{"formula": "Ca3NSb", "sg": "Pm-3m", "xc": "GGA-PBEsol", "frequency of the lowest Γ-point optical mode (negative values denote imaginary frequencies) [1/cm]": 112.1, "αV/3 (300 K) [ppm/K]": 12.59, "Grüneisen γ(300 K)": 1.391, "constant-pressure heat capacity (Cp) at 300 K [J/(mol K)]": 115.15, "third-law entropy at 298.15 K [J/(mol K)]": 151.20}
{"formula": "caesium fluoride (CsF)", "sg": "P63/mmc", "xc": "a learned potential, harmonic, at constant volume, on a structure that the potential relaxed and DFT didn't", "lattice specific heat Cv at 298 K (harmonic phonons, ML potential) [J/(mol K)]": 48.4, "experimental value": "CsF (Fm-3m): heat capacity 51.1 J/(mol K) (298.15 K, evaluated compilation)"}
{"formula": "Ga3P2Si5", "sg": "R-3m", "xc": "PBEsol, quasi-harmonic to first order, at constant pressure, with the electrons' part, if any", "Cp at 300 K (PBEsol) [J/(mol K)]": 212}
{"formula": "La2BeO4", "sg": "P21/c", "xc": "a learned potential, harmonic, at constant volume, on a structure that the potential relaxed and DFT didn't", "lattice specific heat Cv at 298 K (harmonic phonons, ML potential) [J/(mol K)]": 132.3}